DFT results

## LaNiSi (space group I4$_{1}$md)
PBEsol+DMFT results
electronic heat capacity coefficient γ: 6.492 mJ/(mol K²)
expt.: Sommerfeld coefficient 8.88 mJ/(mol K²) (from the normal-state heat capacity, on a polycrystal)

## VHfTaS$_{6}$ (space group R$\bar{3}$), R$\bar{3}$ chemical order, 100% hetero-pairs
PBEsol+DMFT results
electronic heat capacity coefficient γ: 87.885 mJ/(mol K²)

## La$_{2}$CuNiSb$_{2}$ (space group P$\bar{6}$m2)
PBEsol+DMFT results
electronic heat capacity coefficient γ: 14.292 mJ/(mol K²)

## MnMo7 (space group P4/mmm), +0.8% biaxial strain in the (100) plane
PBEsol+DMFT results
electronic heat capacity coefficient γ: 29.776 mJ/(mol K²)

## RbYS$_{4}$ (space group P4/nbm)
DFT-r2SCAN results
vibrational entropy (50 K): 21.0 J/(mol K)
vibrational entropy (100 K): 64.8 J/(mol K)
vibrational entropy (200 K): 139.2 J/(mol K)
vibrational entropy (298 K): 191.4 J/(mol K)
vibrational entropy (600 K): 291.0 J/(mol K)
vibrational entropy (1000 K): 366.6 J/(mol K)

## SrPtAs$_{2}$ (space group Cmcm)
DFT-r2SCAN results
energy above hull: 66 meV/atom
cohesive energy: 4.22 eV/atom
states at Fermi level: 0.29 per eV per atom
unenhanced Sommerfeld coefficient: 2.72 mJ/(mol K²)
density: 8.13 g/cm³
formation energy with spin-orbit coupling: -0.907 eV/atom

## Ni$_{2}$MnTi$_{3}$(PO$_{4}$)$_{6}$ (space group R3)
r2SCAN+U results
vibrational entropy (50 K): 32 J/(mol K)
vibrational entropy (100 K): 130 J/(mol K)
vibrational entropy (200 K): 364 J/(mol K)
vibrational entropy (298 K): 572 J/(mol K)
vibrational entropy (600 K): 1051 J/(mol K)
vibrational entropy (1000 K): 1469 J/(mol K)

## Fe$_{3}$AlH (space group Pm$\bar{3}$m)
r2SCAN, quasi-harmonic to first order, at constant pressure, with the electrons' part, if any results
heat capacity at constant pressure at 300 K by r2SCAN: 98.5 J/(mol K)

## Am$_{2}$Pd$_{3}$AuSi$_{4}$ (space group P$\bar{4}$m2)
DFT-r2SCAN results
energy above hull: 0.0 meV/atom
cohesive energy: 4.65 eV/atom
states at Fermi level: 0.61 per eV per atom
unenhanced Sommerfeld coefficient: 14.4 mJ/(mol K²)
density: 10.38 g/cm³
formation energy with spin-orbit coupling: -0.767 eV/atom

## TiSnS4 (space group C2/m)
r2SCAN+rVV10 results
energy above hull: 74 meV/atom
cohesive energy: 4.39 eV/atom
states at Fermi level: 0.04 per eV per atom
unenhanced Sommerfeld coefficient: 0.60 mJ/(mol K²)
density: 3.79 g/cm³
formation energy with spin-orbit coupling: -0.942 eV/atom

## Ca$_{2}$MgPd$_{5}$Zn$_{2}$ (space group P4/mbm)
DFT-r2SCAN results
energy above hull: 58 meV/atom
cohesive energy: 3.58 eV/atom
states at Fermi level: 0.41 per eV per atom
unenhanced Sommerfeld coefficient: 9.6 mJ/(mol K²)
density: 7.23 g/cm³

## CaY12Ni6 (space group Im-3)
DFT-r2SCAN results
energy above hull: 54 meV/atom
cohesive energy: 4.37 eV/atom
states at Fermi level: 0.93 per eV per atom
unenhanced Sommerfeld coefficient: 41.6 mJ/(mol K²)
density: 4.93 g/cm³

## HfTiO (space group P2/m)
PBEsol+DMFT results
electronic heat capacity coefficient γ: 2.523 mJ/(mol K²)

## Ti3V2N4 (space group C2/m)
PBEsol+DMFT results
electronic heat capacity coefficient γ: 5.886 mJ/(mol K²)

## TiPt$_{7}$ (space group P$\bar{6}$m2)
PBEsol+DMFT results
electronic heat capacity coefficient γ: 25.584 mJ/(mol K²)

## Y$_{2}$Ni$_{2}$Cu (space group Immm)
DFT-r2SCAN results
energy above hull: 0.0 meV/atom
cohesive energy: 4.63 eV/atom
states at Fermi level: 0.56 per eV per atom
unenhanced Sommerfeld coefficient: 6.55 mJ/(mol K²)
density: 6.71 g/cm³

## La$_{3}$Ir$_{3}$Ga$_{8}$ (space group Immm)
DFT-r2SCAN results
energy above hull: 89 meV/atom
cohesive energy: 4.71 eV/atom
states at Fermi level: 0.55 per eV per atom
unenhanced Sommerfeld coefficient: 18.2 mJ/(mol K²)
density: 9.50 g/cm³
formation energy with spin-orbit coupling: -0.709 eV/atom

## Al$_{3}$PAsSb (space group P3m1)
PET-OMAD-S (machine-learned potential) results
entropy at 298.15 K: 168.78 J/(mol K)

## Ti$_{3}$Nb$_{3}$C$_{2}$As$_{2}$ (space group Cm)
PBEsol+DMFT results
electronic heat capacity coefficient γ: 14.09 mJ/(mol K²)

## Fe$_{2}$Pt$_{9}$Au (space group P4/mmm)
DFT-r2SCAN results
energy above hull: 23 meV/atom
cohesive energy: 5.52 eV/atom
states at Fermi level: 0.72 per eV per atom
unenhanced Sommerfeld coefficient: 20.3 mJ/(mol K²)
density: 18.97 g/cm³
formation energy with spin-orbit coupling: -0.180 eV/atom

## olivine magnesium orthosilicate (Mg2SiO4)
r2SCAN, quasi-harmonic to first order, at constant pressure, with the electrons' part, if any results
heat capacity at constant pressure at 300 K by r2SCAN: 119.0 J/(mol K)
expt.: heat capacity 118.6 J/(mol K) (olivine, single crystal, 298 K, adiabatic calorimetry)

## monoclinic germanium phosphide (GeP)
r2SCAN+rVV10 results
isochoric heat capacity (50 K): 9.6 J/(mol K)
isochoric heat capacity (100 K): 22.4 J/(mol K)
isochoric heat capacity (200 K): 38.0 J/(mol K)
isochoric heat capacity (298 K): 43.8 J/(mol K)
isochoric heat capacity (600 K): 48.2 J/(mol K)
isochoric heat capacity (1000 K): 49.2 J/(mol K)
expt.: heat capacity 44.36 J/(mol K) (298.15 K, low-temperature calorimetry)

## hexagonal Sb2Te (space group P-3m1)
r2SCAN+rVV10, quasi-harmonic to first order, at constant pressure, with the electrons' part, if any results
heat capacity at constant pressure at 300 K by r2SCAN: 74.7 J/(mol K)

## WRh$_{2}$Pd (space group Pmmn)
DFT-r2SCAN results
energy above hull: 41 meV/atom
cohesive energy: 5.92 eV/atom
states at Fermi level: 0.66 per eV per atom
unenhanced Sommerfeld coefficient: 6.20 mJ/(mol K²)
density: 14.4 g/cm³
formation energy with spin-orbit coupling: -0.176 eV/atom

## Mg$_{4}$Ag$_{5}$ (space group P6$_{3}$/mcm)
DFT-r2SCAN results
energy above hull: 60 meV/atom
cohesive energy: 2.49 eV/atom
states at Fermi level: 0.27 per eV per atom
unenhanced Sommerfeld coefficient: 5.76 mJ/(mol K²)
density: 6.47 g/cm³

## MgCoGe (space group P4/nmm), +0.75% (001) biaxial strain
PBEsol+DMFT results
electronic heat capacity coefficient γ: 6.225 mJ/(mol K²)

## AgAlSnSe$_{4}$ (space group I$\bar{4}$)
r2SCAN+rVV10 results
vibrational entropy (50 K): 48.3 J/(mol K)
vibrational entropy (100 K): 112.7 J/(mol K)
vibrational entropy (200 K): 207.2 J/(mol K)
vibrational entropy (298 K): 270.9 J/(mol K)
vibrational entropy (600 K): 388.5 J/(mol K)
vibrational entropy (1000 K): 476.7 J/(mol K)

## VSnGe (space group P3$_{1}$12)
PBEsol+DMFT results
electronic heat capacity coefficient γ: 10.902 mJ/(mol K²)

## NaBa$_{2}$AgO$_{4}$ (space group P4/mmm)
DFT-r2SCAN results
isochoric heat capacity (50 K): 44.0 J/(mol K)
isochoric heat capacity (100 K): 97.6 J/(mol K)
isochoric heat capacity (200 K): 151.2 J/(mol K)
isochoric heat capacity (298 K): 172.8 J/(mol K)
isochoric heat capacity (600 K): 192.0 J/(mol K)
isochoric heat capacity (1000 K): 196.8 J/(mol K)

## Nb$_{2}$TaMo (space group Pmmm)
DFT-r2SCAN results
lowest optical phonon at the zone centre (negative if imaginary): 142.1 cm⁻¹
mean linear thermal expansion coefficient at 300 K: 6.567 10⁻⁶/K
mean Grüneisen parameter at 300 K: 1.720
heat capacity at constant pressure at 300 K: 98.56 J/(mol K)
entropy at 298.15 K: 136.12 J/(mol K)

## KHoMo$_{2}$O$_{8}$ (space group Pbcn)
DFT-r2SCAN results
vibrational entropy (50 K): 28 J/(mol K)
vibrational entropy (100 K): 86 J/(mol K)
vibrational entropy (200 K): 192 J/(mol K)
vibrational entropy (298 K): 275 J/(mol K)
vibrational entropy (600 K): 451 J/(mol K)
vibrational entropy (1000 K): 595 J/(mol K)

## TiMnCu$_{4}$Al$_{2}$ (space group P4/mmm)
DFT-r2SCAN results
energy above hull: 15 meV/atom
cohesive energy: 4.10 eV/atom
states at Fermi level: 0.37 per eV per atom
unenhanced Sommerfeld coefficient: 6.96 mJ/(mol K²)
density: 6.46 g/cm³